First-principles data

crystal; space group; experiment; theory; result
Cs₂SnSb₂S₆; P-3, no. 147; -; r²SCAN+rVV10; "computed minimum direct band gap 1.64 eV; computed Eg^SOC 1.49 eV"
tetragonal inverse spinel Zn₂GeO₄; -; Zn2GeO4 (R-3): band gap 4.4 eV (powder, diffuse reflectance), band gap 4.9 eV (300 K); HSE; "computed minimum direct band gap 3.76 eV; computed Eg^SOC 3.74 eV"
AlAs; -; smallest direct gap 2.95 eV (cubic); r²SCAN+rVV10; computed minimum direct band gap 2.66 eV
AgCu₂SbS₄; I-42m, no. 121; -; HSE; computed minimum direct band gap 0.72 eV